{"formula": "Al4PAsSb2", "sg": "I-42m", "xc": "PET-OMat-S+D3(BJ) (machine-learned potential)", "remark": "without LO-TO splitting", "highest-frequency Γ mode without LO–TO splitting [1/cm]": 387}
{"formula": "AgInGeSe4", "sg": "I-4", "xc": "r2SCAN", "remark": "without LO-TO splitting", "highest-frequency Γ mode without LO–TO splitting [1/cm]": 276}
{"formula": "GeBiSbTe4", "sg": "I-4m2", "xc": "PBE", "remark": "without LO-TO splitting", "highest-frequency Γ mode without LO–TO splitting [1/cm]": 100}
{"formula": "B1 ScN", "case": "+1.5% biaxial strain parallel to (001)", "xc": "WC", "remark": "without LO-TO splitting", "highest-frequency Γ mode without LO–TO splitting [1/cm]": 336, "experimental value": "ScN (Fm-3m): highest zone-centre phonon = 340.7 cm⁻¹ (film, spectroscopic ellipsometry)"}